DFT results

## YbNiZnSi2 (I-4m2)
r2SCAN results
ρ(300 K): 10.7 μΩ cm

## γ-TiAl (P4/mmm), +3% biaxial strain in the (001) plane, other dimensions held
PBEsol results
ρ(300 K): 22.5 μΩ cm
experiment: unstrained TiAl (phase not stated): resistivity = 48.5 μΩ cm (fused sample)

## KCu2S2 (I4/mmm)
PBEsol results
ρ(300 K): 45.6 μΩ cm

## Ni2ZrSb (P63/mmc)
PBEsol results
ρ(300 K): 52.1 μΩ cm

## scandium trialuminide (ScAl3) (Pm-3m), on the lattice of LiAl3
r2SCAN results
ρ(300 K): 5.0 μΩ cm

## TiTaRe2 (P4mm)
r2SCAN results
ρ(300 K): 10.4 μΩ cm

## titanium monosulfide (TiS) (P63/mmc)
r2SCAN results
ρ(300 K): 50.8 μΩ cm

## vanadium aluminum carbide MAX phase (P63/mmc)
PBEsol results
ρ(300 K): 16.7 μΩ cm
experiment: resistivity = 25 μΩ cm (300 K)

## B2 YZn (Pm-3m), +1% biaxial strain in the (001) plane
r2SCAN results
ρ(300 K): 40.0 μΩ cm
experiment: unstrained YZn (β' (ordered beta-brass type), Pm-3m): resistivity = 30 μΩ cm (single crystal, 298 K, approximate value)

## tantalum nitride (TaN) (P63/mmc)
r2SCAN results
ρ(300 K): 25.6 μΩ cm
experiment: TaN (hexagonal): resistivity = 135 μΩ cm (293 K)

## rock-salt indium monotelluride
PBEsol results
ρ(300 K): 18.0 μΩ cm

## osmium (Os) (P63/mmc)
PBEsol results
ρ(300 K): 6.9 μΩ cm
experiment: resistivity = 9.52 μΩ cm (293 K, soft)

## hcp Mg (P63/mmc), at 8 GPa
r2SCAN results
ρ(300 K): 3.3 μΩ cm
experiment: Mg (hcp, P63/mmc) at ambient pressure: resistivity = 4.45 μΩ cm (polycrystal, 293 K)

## InTiS2 (R-3m)
r2SCAN results
ρ(300 K): 58.0 μΩ cm

## TiSi (Fm-3m)
r2SCAN results
remark: doubtful
ρ(300 K): 46.8 μΩ cm
experiment: TiSi (orthorhombic, Pnma): resistivity = 63 μΩ cm

## AlB2-type TaB2 (P6/mmm), -3.6% uniaxial strain along [11-20]
PBEsol results
ρ(300 K): 9.6 μΩ cm
experiment: unstrained TaB2 (P6/mmm): resistivity = 14 μΩ cm

## ZrHfCN (P4/mmm), on the lattice of TiHfCN
PBEsol results
ρ(300 K): 8.5 μΩ cm

## B2 RhAl (Pm-3m)
r2SCAN results
ρ(300 K): 4.2 μΩ cm

## HfNbC2 (R-3m)
PBEsol results
ρ(300 K): 18.4 μΩ cm

## gamma-vanadium dihydride, -1.5% biaxial strain in the (001) plane, other dimensions held
r2SCAN results
ρ(300 K): 13.0 μΩ cm

## IrAgCu2 (P3m1)
PBEsol results
ρ(300 K): 10.1 μΩ cm

## TiTa2NbC4 (I-4m2)
PBEsol results
ρ(300 K): 17.0 μΩ cm

## gold (Au) (Fm-3m)
r2SCAN results
ρ(300 K): 2.9 μΩ cm
experiment: resistivity = 2.22 μΩ cm (fcc)

## Ra3Al2Si2 (Immm)
r2SCAN results
ρ(300 K): 105.0 μΩ cm

## hR3-calcium disilicide, at 4 GPa
r2SCAN results
remark: doubtful
ρ(300 K): 38.8 μΩ cm
experiment: CaSi2 (3-layer polytype, R-3m) at ambient pressure: resistivity = 33.2 μΩ cm (polycrystal, 273 K)

## ordered Hf0.25Zr0.25Ti0.5N (I-4m2)
PBEsol results
ρ(300 K): 20.8 μΩ cm

## purple plague (AuAl2) (Fm-3m)
r2SCAN results
ρ(300 K): 6.0 μΩ cm
experiment: resistivity = 8 μΩ cm

## Ru2AlSi (Fm-3m)
r2SCAN results
ρ(300 K): 5.7 μΩ cm

## TaTiC2 (P4/mmm), 1 + 1 superlattice
PBEsol results
ρ(300 K): 13.6 μΩ cm

## LiMg (Cmme), 2 + 2 superlattice
r2SCAN results
ρ(300 K): 6.1 μΩ cm

## indium (In) (I4/mmm), at 1 GPa
PBEsol results
ρ(300 K): 6.8 μΩ cm
experiment: In (I4/mmm) at ambient pressure: resistivity = 8.8 μΩ cm (295 K, as compiled by Gall)

## Ni3Zn5 (Cmmm)
r2SCAN results
ρ(300 K): 9.5 μΩ cm